According to DFT (r2SCAN), Ce(CN2)F (space group Cmcm) has a V_zz(C) of -4.19 ×10²¹ V/m², an EFG asymmetry parameter η at the C site of 0.02, a V_zz(N) of 1.01 ×10²¹ V/m², an EFG asymmetry parameter η at the N site of 0.77, a modulus of the nitrogen nuclear quadrupole coupling e²Qq/h of 0.499 MHz and a frequency of the uppermost N NQR line of 0.470 MHz.
According to r²SCAN+rVV10, NiBi3Te (space group P21/m) has a N_3d(E_F) of Ni in states/(eV·Ni atom) of 0.38, a N_6s(E_F) of Bi in states/(eV·Bi atom) of 0.024, a N_6p(E_F) of Bi in states/(eV·Bi atom) of 0.32, a N_5s(E_F) of Te in states/(eV·Te atom) of 0.030 and a N_5p(E_F) of Te in states/(eV·Te atom) of 0.34.
At the r²SCAN+U+rVV10 and PBEsol+U level, V3WSe8 (space group Cm, no. 8) (remark: signs depend on the cell's orientation) shows a d31 of -0.1 pC/N, a d32 of -1.1 pC/N, a d33 of 6.5 pC/N and a d35 of -0.5 pC/N.
According to PET-OMat-S (machine-learned potential), Co4Al3 (space group I4/mmm, no. 139) has a ΔE_f of -0.25 eV per atom.
At the r²SCAN+rVV10 level, BiVSiO6 (space group P21/c, no. 14) shows a crystal density of 4.85 g/cm³, a decomposition energy ΔE_d (compound minus competing phases) of 114 meV per atom and an E_coh of 5.62 eV per atom.
At the r²SCAN+rVV10 level, C6H4BO2Br (space group C2/c, no. 15) shows an average Bader volume per C atom of 10.1 Å³, an average Bader volume per H atom of 6.5 Å³, an average Bader volume per B atom of 2.6 Å³, an average Bader volume per O atom of 16.5 Å³ and an average Bader volume per Br atom of 37.9 Å³.
According to r²SCAN+rVV10, Na2AgU2Se6 (space group C2/m, no. 12) has an average Bader volume per Na atom of 9.5 Å³, an average Bader volume per Ag atom of 20.8 Å³, an average Bader volume per U atom of 20.0 Å³ and an average Bader volume per Se atom of 35.7 Å³.
According to DFT (r2SCAN), a-HZO (Hf:Zr = 59:41) (remark: a learned potential made the glass) has a static dielectric constant ε_0 of 20.470.
At the hybrid DFT (HSE06) level, AgFe2Br8 (space group C2/m, no. 12) shows a largest unsigned sphere-projected magnetic moment among iron sites of 3.87 μ_B, a largest unsigned sphere-projected magnetic moment among silver sites of 0.27 μ_B and a largest unsigned sphere-projected magnetic moment among bromine sites of 0.16 μ_B.
At the hybrid DFT (HSE06) level, CsKSbF6 (space group P3m1, no. 156) shows a compression modulus of 18 GPa.
At the vdW-DF-C09 level, Ba6MgHg (space group I4/mmm, no. 139) (remark: without LO-TO splitting) shows a highest Γ-point phonon frequency of 188 cm⁻¹.
According to DFT (r2SCAN), HfNb3(PO4)6 (space group R3, no. 146) has a V_zz(Hf) of 5.15 ×10²¹ V/m², an EFG asymmetry parameter η at the Hf site of 0.00, a modulus of the hafnium nuclear quadrupole coupling e²Qq/h of 419 MHz and a frequency of the uppermost Hf NQR line of 89.9 MHz.
At the DFT (r2SCAN) level, NdTiGe (space group P4/nmm, no. 129) shows a reflectance at a wavelength of 450 nm of 44 %, a reflectance at a wavelength of 550 nm of 46 %, a reflectance at a wavelength of 633 nm of 46 % and a reflectance at a wavelength of 650 nm of 46 %.
At the DFT (r2SCAN) level, TiPdAl5 (space group P4/mmm, no. 123) shows a ΔE_f of -0.48 eV per atom.
At the r²SCAN+rVV10 level, Nb3S4 (space group P-3m1) shows a reflectance at a wavelength of 450 nm of 40 %, a reflectance at a wavelength of 550 nm of 35 %, a reflectance at a wavelength of 633 nm of 38 % and a reflectance at a wavelength of 650 nm of 40 %.
According to DFT (r2SCAN), CrFe2Ir9 (space group P4/mmm, no. 123) has an elastic stiffness constant C11 of 471 GPa, an elastic stiffness constant C12 of 217 GPa, an elastic stiffness constant C13 of 225 GPa, an elastic stiffness constant C33 of 471 GPa, an elastic stiffness constant C44 of 225 GPa and an elastic stiffness constant C66 of 232 GPa.
At the DFT (r2SCAN) level, dicobalt nitride (Co2N) (space group Pnnm, no. 58) shows a daylight transmittance at a film thickness of 10 nm of 19 %, a plasmonic figure of merit −ε′/ε″ at 633 nm of 0.17, an optical reflectivity at a wavelength of 633 nm of 62 %, a ΔR between polarizations at 633 nm of 4 points and an a* minus b* in the CIE L*a*b* colour space of -3.9.
At the DFT (r2SCAN) level, YbBi2O4I (space group P4/mmm, no. 123) shows a Bi 6p orbital occupancy per atom of 1.5, a normalized first moment of the occupied Bi 6p projected density of states about the VBM of -3.80 eV, an O 2p orbital occupancy per atom of 5.0, a normalized first moment of the occupied O 2p projected density of states about the VBM of -2.87 eV, an I 5p orbital occupancy per atom of 5.4 and a normalized first moment of the occupied I 5p projected density of states about the VBM of -1.56 eV.
At the HSE06 with spin–orbit coupling level, Ba2Ca2As2O (space group I4/mmm, no. 139) shows an intrinsic conductivity normalised by the relaxation time τ at 600 K of 0.00026 ×10¹⁸ per Ω m s and an intrinsic conductivity normalised by the relaxation time τ at 900 K of 0.011 ×10¹⁸ per Ω m s.
At the DFT (r2SCAN) level, MoNi2Si2 (space group P4/mbm) shows a V_zz(Mo) of 2.91 ×10²¹ V/m², an EFG asymmetry parameter η at the Mo site of 0.00, a modulus of the molybdenum nuclear quadrupole coupling e²Qq/h of 1.55 MHz, a frequency of the uppermost Mo NQR line of 0.464 MHz, a V_zz(Ni) of 1.80 ×10²¹ V/m² and an EFG asymmetry parameter η at the Ni site of 0.56.
At the optPBE-vdW level, tin dioxide (SnO2) (space group Pbca, no. 61) shows a calculated E_g^dir of 0.596 eV. Measurements on SnO2 (P42/mnm) find a band gap of 3.6 eV (300 K, optical).
At the hybrid DFT (HSE06) level, the (110) surface plane of Ag2In2Se3S (space group C2, no. 5) (terminated by Ag over Se, Ag and Se, from the bulk band edges) shows a surface EA of 4.79 eV.
At the hybrid DFT (HSE06) level, calcium thioaluminate (CaAl2S4) (space group I422, no. 97) ([100] axis strained uniaxially by -0.8%) (remark: doubtful) shows a directionally averaged hole effective mass (harmonic mean) of 1.031 m0.
At the DFT (r2SCAN) level, a Na_Sn-H_i pair in tetragonal tin monoxide (remark: at or just beyond a band edge in HSE06) shows a (0/2-) defect level above the top of the valence band of 0.36 eV.
According to r²SCAN+rVV10, CdBeTe2 (space group I-42d, no. 122) has an electron effective mass m* of 0.38 m0.
At the DFT (r2SCAN) level, V6IrPd (space group Pm-3, no. 200) shows a V–V nearest-neighbor distance of 2.36 Å, a shortest V–Ir bond length of 2.66 Å and a shortest V–Pd bond length of 2.67 Å.
According to DFT (r2SCAN), BaRh2Al5 (space group Immm, no. 71) has an elastic stiffness constant C11 of 105 GPa, an elastic stiffness constant C12 of 41.7 GPa, an elastic stiffness constant C13 of -7.3 GPa, an elastic stiffness constant C22 of 154 GPa, an elastic stiffness constant C23 of 40.3 GPa and an elastic stiffness constant C33 of 65.6 GPa.
According to r²SCAN+rVV10 with HSE06 band edges, Cu vacancy in stannite Cu2HgSiTe4 (space group I-42m) has a (0/-) defect level above the top of the valence band of 0.02 eV and a (0/-) defect level below the bottom of the conduction band of 0.82 eV.
At the r²SCAN+rVV10 level, Bi substituting for Se (site 2 of 6) in HfPt3Se6Te2 (space group P3m1) (1 in 18) (remark: doubtful: it includes the strain energy of another functional's geometry) shows a ΔE_sub of 0.61 eV.
According to DFT (r2SCAN), AgIn2F7 (space group R-3m, no. 166) has a shortest In–F bond length of 2.05 Å and a shortest Ag–F bond length of 2.50 Å.
According to PET-OMAD-S (machine-learned potential), Y2ZrScP2 (space group Immm, no. 71) has a Hill-averaged shear modulus G_H of 53.45 GPa, a Young's modulus (Voigt–Reuss–Hill average) of 134.0 GPa, a Hill-averaged Poisson ratio of 0.254, a longitudinal acoustic velocity (polycrystalline average) of 5.592 km s⁻¹, a transverse elastic wave velocity in the polycrystal of 3.213 km s⁻¹ and a θ_D^el of 390.8 K.
According to r²SCAN with HSE06 band edges, La on W's site in La6WO12 (space group R-3) (remark: further charges may be stable) has a (2-/3-) defect level above the top of the valence band of 1.09 eV and a (2-/3-) defect level below the bottom of the conduction band of 3.48 eV.